Simulation summary

1. Cu₂SiS₃ (Cmc2₁): B3LYP calculated bandgap energy 2.73 eV [measured: Cu2SiS3 (Cc): band gap 2.56 eV (powder)]
2. WCd12 (Im-3): AM05 calculated bandgap energy 0.00 eV
3. La₄SnTe₃ (I4/mmm): r2SCAN+rVV10 calculated bandgap energy 0.00 eV
4. Ba₃Sn₂Te₆ (R-3c): HSE06 calculated bandgap energy 1.48 eV
5. rutile-type ruthenium dioxide: vdW-DF-cx calculated bandgap energy 0.00 eV [measured: band gap 0 eV (a metal, no gap)]
6. CdSnF6 (R-3): HSE06 calculated bandgap energy 6.17 eV
7. NbV₃C₂P₂ (P3m1): r2SCAN calculated bandgap energy 0.00 eV
8. melilite-type Ba₂CuGe₂O₇(100) slab, 8.5 Å film: PBEsol+U calculated bandgap energy 0.90 eV
9. famatinite-type Cu₃SbSe₄: r2SCAN calculated bandgap energy 0.00 eV [measured: band gap 0.31 eV (298 K)]
10. Pb₂HfO₄ (I4/mmm), at 12 GPa: evGW0@PBEsol calculated bandgap energy 2.32 eV
11. Cr₅Rh₆Al (Immm): r2SCAN calculated bandgap energy 0.00 eV
12. Y₂C₃N₆ (R-3c), +3.6% biaxial strain in the (0001) plane: DD-r2SCANH calculated bandgap energy 6.32 eV
13. Ga₂(C₈H₂₂N₂)(PO₄)₂F₂ (P-1), no spin: r2SCAN+D4 calculated bandgap energy 5.43 eV
14. TlCu₂SbS₄ (C222): HSE06 calculated bandgap energy 0.87 eV
15. TiNi₄ (R-3m): BEEF-vdW calculated bandgap energy 0.00 eV
16. KSiSe₃ (P-1): HSE06 calculated bandgap energy 2.34 eV
17. HgPb₄Se₅ (R-3m): PBEsol calculated bandgap energy 0.29 eV
18. NbCu₄ (I4/m): AM05 calculated bandgap energy 0.00 eV
19. ordered Fe₂In₀.₅Ga₀.₅ (P-3m1), 1 + 1 superlattice: HSE06 calculated bandgap energy 0.00 eV
20. La4Zn5P (Pmmn): r2SCAN calculated bandgap energy 0.00 eV
21. SrMnIrO6 (P312): HSE06 calculated bandgap energy 1.79 eV
22. NbMnCoGa (I-4m2): HSE06 calculated bandgap energy 0.00 eV
23. RbHg₂InS₄ (I222): HSE06 calculated bandgap energy 2.71 eV
24. germanium disulfide (GeS₂) (P2₁/c): r2SCAN-L calculated bandgap energy 2.49 eV [measured: GeS2 (phase not stated): band gap 3.4 eV]
25. CaCo₂SiPb (I4mm): PBEsol calculated bandgap energy 0.00 eV
26. BaMn₂CmO₆ (P4/mmm): HSE06 calculated bandgap energy 0.00 eV
27. PtAgBi (F-43m): r2SCAN calculated bandgap energy 0.00 eV
28. Zn₂SbTi₃O₈ (R-3m), -1% biaxial strain in the (10-10) plane: HSE06 calculated bandgap energy 0.00 eV
29. InSbTe₄ (P-1): HSEsol calculated bandgap energy 0.00 eV
30. In₀.₈₈₉Ga₀.₁₁₁As (F-43m), random-alloy phase: HSE06 calculated bandgap energy 0.49 eV
31. ordered Al₀.₆In₀.₄N (Immm), on the lattice of Sc3In2N5: r2SCAN calculated bandgap energy 1.22 eV
32. gallium monoxide (GaO) (Aea2): DD-r2SCANH with spin-orbit coupling calculated bandgap energy 3.99 eV